Computed values

[r²SCAN] Heusler AlCu2Zr (Fm-3m, #225): ρ = 6.82 g/cm³, signed distance to the hull of all other phases (positive above) = 3 meV per atom, atomisation energy per atom = 4.66 eV atom⁻¹, DOS at EF = 0.30 per eV per atom
[r2SCAN+rVV10] PbFCl-type barium hydride bromide: electron effective mass for density of states calculations = 0.53 m0, lightest principal electron mass = 0.44 m0, electron effective mass in the heaviest direction = 0.80 m0, vertical energy gap from the conduction band edge to the next band up = 1.15 eV, m*_DOS,h = 1.40 m0, mh* along the lightest direction = 0.53 m0
[HSE06@PBE] MoSe4Te4W3 (Cm, #8): computed smallest valence-to-conduction band gap at the same k-point = 1.323 eV
[r²SCAN] B2HfO6Pb (P21, #4): ρ = 7.17 g/cm³, atomisation energy per atom = 6.55 eV atom⁻¹
[r2SCAN+rVV10] BrInSb2Se4 (C2/m, #12): electron band mass = 0.31 m0
[PBE] GaIr (P213, #198): ρ = 14.74 g/cm³, signed distance to the hull of all other phases (positive above) = 12 meV per atom, atomisation energy per atom = 5.34 eV atom⁻¹, DOS at EF = 0.37 per eV per atom
[r²SCAN] Ba4InNbO8 (I41/amd, #141): ρ = 6.34 g/cm³, signed distance to the hull of all other phases (positive above) = -34 meV per atom, atomisation energy per atom = 5.73 eV atom⁻¹
[PBEsol] chalcopyrite lithium gallium telluride, at a pressure of 2 GPa: a-axis length = 6.173 Å, cell length c = 11.61 Å, ρ = 4.981 g/cm³, mean nearest-neighbour distance = 2.608 Å, min. Te–1NN distance = 2.595 Å, longest Te–neighbour distance in the first coordination sphere = 2.647 Å; vs experimental value: LiGaTe2 (chalcopyrite, I-42d) at ambient pressure: a = 6.338, c = 11.701 Å (300 K, powder XRD)
[r2SCAN+rVV10] ordered ZnI1.5Cl0.5 (P2221, #17): ρ = 4.46 g/cm³, atomisation energy per atom = 2.35 eV atom⁻¹
[r²SCAN] NaTiTaO5 (P21/m): ρ = 5.01 g/cm³, signed distance to the hull of all other phases (positive above) = 64 meV per atom, atomisation energy per atom = 6.48 eV atom⁻¹
[PBEsol, from the optical spectrum] Li19Nb3Ru2Te6 (P4mm, #99), wavelength: 633, thickness: 10: plasma frequency ωp of the free electrons = 2.01 eV
[PBEsol] MgZn2S2Te (P3m1): bulk modulus B = 59 GPa
[r2SCAN+U] Y2FeSnO7 (Imma): formation energy per atom = -2.74 eV atom⁻¹
[r2SCAN+rVV10] RbTaO3 (R3m): mean atomic volume = 13.1 Å3/atom; vs experimental value: RbTaO3 (C2/m): volume = 16.53 Å³/atom (diffraction)
[PW91] thallium indium disulfide-II (R-3m, #166): computed bandgap energy = 0.45 eV; vs experimental value: TlInS2 (C2/c): band gap = 2.2 eV (indirect)
[r²SCAN] Be2Ta (P6/mmm, #191): mean atomic volume = 11.3 Å3/atom
[r²SCAN] AuN2SiTm6 (Fm-3m, #225) (remark: 4f moments left out): net spin moment = 0.00 μ_B/atom
[PBEsol] rock-salt strontium telluride, uniaxial strain ε = -2% along [001]: ρ = 5.019 g/cm³, mean nearest-neighbour distance = 3.241 Å, min. Sr–1NN distance = 3.241 Å, longest Sr–neighbour distance in the first coordination sphere = 3.314 Å, mean transverse strain ε_trans = 0.217 %; vs experimental value: unstrained SrTe (rock-salt, Fm-3m): density = 4.83 g/cm³
[r²SCAN] AlF6LiYb (P-31c, #163): τ_4ph⁻¹/τ_tot⁻¹ for heat-carrying modes (r2SCAN-BTE, T = 300 K) = 10 %
[PBE] BV2 (P-3m1, #164): min. optical phonon freq. at Γ (imag. as negative) = 232.1 cm-1
[PBEsol] TaMoCS (P3m1): bulk modulus B = 258 GPa
[r2SCAN+rVV10] B2FHgO3 (R-3, #148): mean atomic volume = 12.5 Å3/atom
[PET-OMat-S (machine-learned potential)] Fe2Co3Au3 (Pmmm): min. optical phonon freq. at Γ (imag. as negative) = 68.21 cm-1
[PBEsol] MoP (P-6m2), -0.5% uniaxial strain along [11-20]: near-Fermi-level density of states (DOS, window half-width ≈ 0.2 eV) = 0.380 states/eV per atom, Fermi-surface average of vF = 6.365 10⁵ m/s, Drude ħω_p (rms average over x, y and z) = 5.581 eV, mean ρ0 × λ over crystal directions = 11.03 10⁻¹⁶ Ω m², strain energy = 0.307 meV per atom, stress along the uniaxial loading direction (positive for tension) = -1.467 GPa
[r2SCAN+U] FeO6SbZr (P312, #149): maximum local magnetic moment = 4.02 μB, saturation magnetic polarisation Js = 0.00 T, FM stabilisation energy against the most favourable competing order = -3 meV per magnetic atom
[HSE06] CoO(OH) (R3m): computed smallest valence-to-conduction band separation at the same k-point = 4.24 eV
[PBE] TaW4SiB2 (I4/mcm): ρ = 15.39 g/cm³, atomisation energy per atom = 7.69 eV atom⁻¹, DOS at EF = 0.51 per eV per atom
[r²SCAN] ordered Ge0.5Si0.5O2 (P-421m, #113): mean atomic volume = 15.3 Å3/atom
[r²SCAN] KO6TaU (P4/nmm, #129): ρ = 6.82 g/cm³, signed distance to the hull of all other phases (positive above) = 43 meV per atom, atomisation energy per atom = 6.52 eV atom⁻¹
[r2SCAN+rVV10, averaged at 300 K] Cl2O5Sc2Sr3 (I4/mmm, #139): average effective mass of holes = 1.82 m0
[HSE06] 2H delafossite CuO2Y: computed bandgap energy = 3.96 eV; vs experimental value: CuO2Y (phase not stated): optical gap = 3.5 eV
[r²SCAN] Hg2Rb (I41/amd, #141): formation energy per atom = -0.26 eV atom⁻¹